First-principles data

Crystal & Space group & System & Method & Remark & Result & experimental value \\
\hline
CaRb2Se4Th & P2/m, #10 & - & r2SCAN meta-GGA & - & lowest optical phonon frequency at Γ (imaginary shown as negative) 57.03 cm^-1; average high-frequency dielectric constant 4.529; n_avg (long-wavelength limit, mean over directions) 2.128 & - \\
CdAl2P4H4 & I-4 & - & HSEsol & - & heat of formation -0.29 eV/atom & - \\
AgAuBaF6 & C2, #5 & - & r2SCAN meta-GGA & - & frequency of the highest polar LO mode 624 cm^-1 & - \\
AlLiO2 & I-42d, #122 & - & HSE06 hybrid DFT & - & calculated VBM–CBM gap 6.97 eV & - \\
F4InSb & P21/c, #14 & - & r2SCAN+rVV10 shifted to the HSE06 gap & - & lowest photon energy with direct absorption coefficient α_dir ≥ 1 μm⁻¹ 3.93 eV; calculated absorption onset energy minus bandgap 0.10 eV; lowest photon energy with direct absorption coefficient α_dir ≥ 10 μm⁻¹ 4.02 eV; direct absorption coefficient at 589 nm 0.00 per μm; ideal solar cell efficiency for a 0.5 μm thick absorber with direct absorption only 0.1 % & - \\
BaCeSe4Tl2 & P2/m, #10 & - & r2SCAN+rVV10 & - & energy above hull (E_hull) 53 meV atom⁻¹; E_coh per atom 4.20 eV/atom; crystal density 6.47 g/cm^3; E_form (SOC) -1.405 eV/atom & - \\
ScZnZr4 & C2/c, #15 & - & r2SCAN meta-GGA & - & imaginary part of the interband dielectric function at 3 eV 15; imaginary part of the interband dielectric function at 5 eV 6.7 & - \\
Tl2BrCl & Fm-3m & - & r2SCAN+rVV10 & - & mean Bader effective charge QB of Tl 0.70 e; mean Bader effective charge QB of Br -0.65 e; mean Bader effective charge QB of Cl -0.74 e & - \\
CsHgCl2 & I4/mmm & - & r2SCAN+rVV10 & - & number of electrons in occupied 5p states per Cs atom 6.0; Cs 5p-band center vs. EF (occupied states) -7.50 eV; number of electrons in occupied 5d states per Hg atom 10; Hg 5d-band center vs. EF (occupied states) -6.26 eV; number of electrons in occupied 3p states per Cl atom 5.7; Cl 3p-band center vs. EF (occupied states) -2.49 eV & - \\
MoO(P2O7) & C2/m & - & r2SCAN+rVV10 & - & first-neighbor distance r(P–O) 1.46 Å; first-neighbor distance r(Mo–O) 1.66 Å & - \\
NiSi3P4 & I-42m & - & r2SCAN meta-GGA & - & second-order elastic constant C11 183 GPa; second-order elastic constant C12 81.2 GPa; second-order elastic constant C13 82.2 GPa; second-order elastic constant C33 186 GPa; second-order elastic constant C44 87.9 GPa; second-order elastic constant C66 87.0 GPa & - \\
CuGe3Y3 & C2/m, #12 & - & r2SCAN meta-GGA & - & modulus of rigidity (G) 59.7 GPa; tensile modulus 146 GPa; Poisson ratio (ν) 0.22; crystal density 6.21 g/cm^3; K 88.0 GPa; universal anisotropy 0.25 & - \\
C3Ge2Si3 & Pm, #6 & - & r2SCAN meta-GGA & - & a 4.791 Å; b 3.143 Å; c-axis length 6.917 Å & - \\
CaN4Sr2W & Pmn21, #31 & - & r2SCAN meta-GGA & elastically unstable & second-order elastic constant C11 114 GPa; second-order elastic constant C12 77.3 GPa; second-order elastic constant C13 61.4 GPa; second-order elastic constant C22 129 GPa; second-order elastic constant C23 75.2 GPa; second-order elastic constant C33 80.8 GPa & - \\
CuInNiY & F-43m, #216 & - & r2SCAN meta-GGA & - & mean Bader effective charge QB of Y 1.58 e; mean Bader effective charge QB of Ni -0.82 e; mean Bader effective charge QB of Cu -0.60 e; mean Bader effective charge QB of In -0.16 e & - \\
CdS2TaTl2 & R3m, #160 & - & r2SCAN+rVV10, for the best-conducting or the mean polarisation & above a zero of ε1 at 4.50 eV that is too damped to count & energy ħω_pl of the lowest plasma resonance (highest-conductivity or mean polarisation) 10.67 eV & - \\
LiO2 & P42/mnm, #136 & - & DFT-LDA & - & DOS within ~0.2 eV of EF 0.862 states/eV per atom; energy relative to the Pnnm phase 235.0 meV atom⁻¹ & - \\
Ba2Cr2O6Sr & I4/mmm, #139 & - & r2SCAN+U & - & bulk modulus divided by modulus of rigidity 1.86; speed of sound (longitudinal) 5.84 km/s; transverse elastic wave velocity vt 3.27 km/s; mean sound velocity vm 3.64 km/s; Debye temperature 442 K; minimum lattice thermal conductivity 1.1 W m⁻¹ K⁻¹ & - \\
Cd4TeSe2S & Cm & - & SevenNet-l3i5 (machine-learned potential) & - & B0 44 GPa & - \\
Ba7Ca2Cr2Mn3O20 & C2/m, #12 & - & r2SCAN+U & - & bulk modulus divided by modulus of rigidity 2.01; speed of sound (longitudinal) 5.44 km/s; transverse elastic wave velocity vt 2.98 km/s; mean sound velocity vm 3.32 km/s; Debye temperature 402 K; minimum lattice thermal conductivity 1.0 W m⁻¹ K⁻¹ & - \\
BaCu2Ni & R3m, #160 & - & DFT (PBEsol) & - & a 4.171 Å; c-axis length 15.85 Å; crystal density 6.740 g/cm^3; mean nearest-neighbour (NN) spacing 2.541 Å & - \\
Cu2Te3Zr & C2/m, #12 & iodine atom occupying a tellurium lattice site (I_Te), site 4i at 0.42 0 0.64, in the growth that favours it most & r2SCAN+rVV10 with HSE06 band edges & - & defect formation energy E^f for a mid-gap Fermi level 0.96 eV & - \\
MgO4S & F-43m, #216 & - & r2SCAN meta-GGA & - & mean atomic volume 19.8 A^3/atom & MgO4S (Pnma): volume = 11.35 Å³/atom (293 K, diffraction) \\
ordered SrSn0.25Si0.75 & Pmm2, #25 & - & r2SCAN meta-GGA & - & Fermi-level density of states 0.32 per eV per atom & - \\
Ge6La2NiRh & Amm2, #38 & - & LAK & doubtful: it includes the strain energy of another functional's geometry & heat of formation -0.61 eV/atom & - \\
Ge2RhRuYb & I-4m2, #119 & - & r2SCAN meta-GGA & - & unscreened plasma frequency 3.65 eV; Fermi velocity vF (rms) 3.47 ×10⁵ m/s; product of resistivity and mean free path 15.3 ×10⁻¹⁶ Ω m²; smallest intraband plasma frequency 3.39 eV; largest principal plasma frequency 4.12 eV; resistivity scaling figure of merit ρλ for the best axis 12.0 ×10⁻¹⁶ Ω m² & - \\
LiPSr & P-6m2, #187 & +2.4% biaxial strain in the (11-20) plane, other dimensions held & DFT-LDA & - & lowest optical phonon frequency at Γ (imaginary shown as negative) 114.5 cm^-1 & - \\
NbPt & Amm2 & +1% uniaxial strain along [001], other dimensions held & DFT (PBEsol) & - & lowest optical phonon frequency at Γ (imaginary shown as negative) 70.04 cm^-1 & - \\
La2ScPt4Zn3 & P-4m2 & - & r2SCAN meta-GGA & - & reflectance dip wavelength 410 nm; reflectance at the dip minimum 40 % & - \\
LaFe4Cm3O12 & Pm, #6 & - & r2SCAN+U & - & energy above hull (E_hull) 3 meV atom⁻¹; crystal density 9.00 g/cm^3; total magnetic moment 7 μB per formula unit; E_form (SOC) -2.736 eV/atom & - \\
InBi2 & I4/mmm & - & r2SCAN+rVV10 & - & DOS(EF) (with SOC) 0.45 per eV per atom & - \\
FeCo4Al3 & P4/mmm & - & r2SCAN meta-GGA & - & B0 192 GPa & - \\